| formula | space group | case | functional | remark | result | experiment |
|---|---|---|---|---|---|---|
| Zn5HfSc2 | I4/mmm | - | r2SCAN meta-GGA | - | energy above hull 78 meV/atom; cohesive energy 3.01 eV/atom; states at Fermi level 0.44 per eV per atom; unenhanced Sommerfeld coefficient 8.32 mJ/(mol K²); density 7.30 g/cm³; formation energy with spin-orbit coupling -0.287 eV/atom | - |
| AlAgY | Pnma | - | r2SCAN meta-GGA | - | energy above hull 19 meV/atom; cohesive energy 3.98 eV/atom; states at Fermi level 0.51 per eV per atom; unenhanced Sommerfeld coefficient 3.63 mJ/(mol K²); density 5.77 g/cm³ | - |
| Mg3Ir | Pnma | - | r2SCAN meta-GGA | - | energy above hull 24 meV/atom; cohesive energy 3.39 eV/atom; states at Fermi level 0.32 per eV per atom; unenhanced Sommerfeld coefficient 3.00 mJ/(mol K²); density 5.83 g/cm³; formation energy with spin-orbit coupling -0.309 eV/atom | - |
| a-Zr71Au19Cu10 | - | - | r2SCAN meta-GGA | a learned potential made the glass | states at Fermi level 0.96 per eV per atom; bare Sommerfeld coefficient 2.8 ×10⁻⁴ k_B/K per atom | - |
| Al11CuY | C2/m | - | r2SCAN meta-GGA | - | energy above hull 73 meV/atom; cohesive energy 3.78 eV/atom; states at Fermi level 0.43 per eV per atom; unenhanced Sommerfeld coefficient 13.3 mJ/(mol K²); density 3.42 g/cm³ | - |
| PtMnNi2O8 | P2/m | - | r2SCAN+U | - | isochoric heat capacity (50 K) 19 J/(mol K); isochoric heat capacity (100 K) 72 J/(mol K); isochoric heat capacity (200 K) 167 J/(mol K); isochoric heat capacity (298 K) 221 J/(mol K); isochoric heat capacity (600 K) 275 J/(mol K); isochoric heat capacity (1000 K) 290 J/(mol K) | - |
| SnIn5La6 | Cmmm | - | r2SCAN meta-GGA | - | energy above hull 49 meV/atom; cohesive energy 3.90 eV/atom; states at Fermi level 0.40 per eV per atom; unenhanced Sommerfeld coefficient 11.4 mJ/(mol K²); density 6.83 g/cm³; formation energy with spin-orbit coupling -0.671 eV/atom | - |
| a-Se67Te28As5 | - | - | r2SCAN+rVV10 | a learned potential made the glass | vibrational entropy at 300 K 5.62 k_B per atom; zero-point energy 21.6 meV/atom | - |
| InRh6Ir | P4/mmm | -1.5% uniaxial strain along [001] | PBEsol+DMFT | - | electronic heat capacity coefficient γ 17.672 mJ/(mol K²) | - |
| Sr2BaS3 | P-3m1 | - | DFT (PBEsol) | - | entropy at 298.15 K 215.58 J/(mol K) | - |
| Sr2Ir12Si7 | P-3 | - | r2SCAN meta-GGA | - | energy above hull 0.0 meV/atom; cohesive energy 6.53 eV/atom; states at Fermi level 0.39 per eV per atom; unenhanced Sommerfeld coefficient 19.3 mJ/(mol K²); density 13.82 g/cm³; formation energy with spin-orbit coupling -0.711 eV/atom | - |
| YbAg3P2S8 | C2/c | - | r2SCAN meta-GGA | - | energy above hull 0.0 meV/atom; cohesive energy 3.54 eV/atom; states at Fermi level 0.58 per eV per atom; unenhanced Sommerfeld coefficient 19.2 mJ/(mol K²); density 4.36 g/cm³; formation energy with spin-orbit coupling -0.616 eV/atom | - |
| Ba2Zn5Sn3 | Ibam | - | r2SCAN meta-GGA | - | energy above hull 26 meV/atom; cohesive energy 2.54 eV/atom; states at Fermi level 0.33 per eV per atom; unenhanced Sommerfeld coefficient 7.7 mJ/(mol K²); density 6.49 g/cm³; formation energy with spin-orbit coupling -0.424 eV/atom | - |
| Ti4Pd2Si3Ge | Amm2 | - | PBEsol+DMFT | - | electronic heat capacity coefficient γ 14.85 mJ/(mol K²) | - |
| Cu2SbBr6 | C2/m | - | r2SCAN+rVV10 | - | energy above hull 51 meV/atom; cohesive energy 2.69 eV/atom; states at Fermi level 0.44 per eV per atom; unenhanced Sommerfeld coefficient 9.27 mJ/(mol K²); density 4.61 g/cm³; formation energy with spin-orbit coupling -0.467 eV/atom | - |
| Mg2Si5N8 | Cc | - | r2SCAN meta-GGA | - | vibrational entropy (50 K) 4 J/(mol K); vibrational entropy (100 K) 26 J/(mol K); vibrational entropy (200 K) 93 J/(mol K); vibrational entropy (298 K) 165 J/(mol K); vibrational entropy (600 K) 354 J/(mol K); vibrational entropy (1000 K) 525 J/(mol K) | - |
| CoTi4Zr | P4/mmm | - | PBEsol+DMFT | - | electronic heat capacity coefficient γ 17.544 mJ/(mol K²) | - |
| ZnY2Te | Cmcm | - | r2SCAN+rVV10 | - | energy above hull 22 meV/atom; cohesive energy 4.20 eV/atom; states at Fermi level 0.63 per eV per atom; unenhanced Sommerfeld coefficient 6.00 mJ/(mol K²); density 5.86 g/cm³; formation energy with spin-orbit coupling -0.974 eV/atom | - |
| MgGeO3 | C2/m | - | DFT (PBEsol) | - | lowest optical phonon at the zone centre (negative if imaginary) 103.8 cm⁻¹; mean electronic relative permittivity 3.427; mean linear thermal expansion coefficient at 300 K 7.493 10⁻⁶/K; mean Grüneisen parameter at 300 K 0.988; heat capacity at constant pressure at 300 K 90.90 J/(mol K); entropy at 298.15 K 81.85 J/(mol K) | MgGeO3 (R-3): linear thermal expansion coefficient = 7.77 10⁻⁶/K (333 K, X-ray powder diffraction); MgGeO3 (phase not stated): standard entropy = 70.5 J/(mol K) (298 K) |
| V4Y3GdO16 | C222 | - | r2SCAN meta-GGA | - | isochoric heat capacity (50 K) 65 J/(mol K); isochoric heat capacity (100 K) 199 J/(mol K); isochoric heat capacity (200 K) 360 J/(mol K); isochoric heat capacity (298 K) 444 J/(mol K); isochoric heat capacity (600 K) 545 J/(mol K); isochoric heat capacity (1000 K) 576 J/(mol K) | - |
| ZnAuYb | Pnma | - | r2SCAN meta-GGA | - | energy above hull 0.0 meV/atom; cohesive energy 3.03 eV/atom; states at Fermi level 0.77 per eV per atom; unenhanced Sommerfeld coefficient 5.49 mJ/(mol K²); density 11.84 g/cm³; formation energy with spin-orbit coupling -0.759 eV/atom | - |
| fergusonite yttrium niobate (YNbO4) | - | - | r2SCAN meta-GGA | - | vibrational entropy (50 K) 5.4 J/(mol K); vibrational entropy (100 K) 25.2 J/(mol K); vibrational entropy (200 K) 72.0 J/(mol K); vibrational entropy (298 K) 112.8 J/(mol K); vibrational entropy (600 K) 201.6 J/(mol K); vibrational entropy (1000 K) 274.2 J/(mol K) | - |
| TaZrB4 | P6/mmm | - | DFT (PBEsol) | - | lowest optical phonon at the zone centre (negative if imaginary) 176.1 cm⁻¹; mean linear thermal expansion coefficient at 300 K 5.041 10⁻⁶/K; thermal expansion coefficient across the c axis at 300 K 3.711 10⁻⁶/K; thermal expansion coefficient along the c axis at 300 K 7.701 10⁻⁶/K; mean Grüneisen parameter at 300 K 1.511; heat capacity at constant pressure at 300 K 98.16 J/(mol K) | - |
| MoCoNi2 | I-4m2 | - | r2SCAN meta-GGA | - | energy above hull 71 meV/atom; cohesive energy 4.88 eV/atom; states at Fermi level 0.66 per eV per atom; unenhanced Sommerfeld coefficient 6.24 mJ/(mol K²); density 9.73 g/cm³ | - |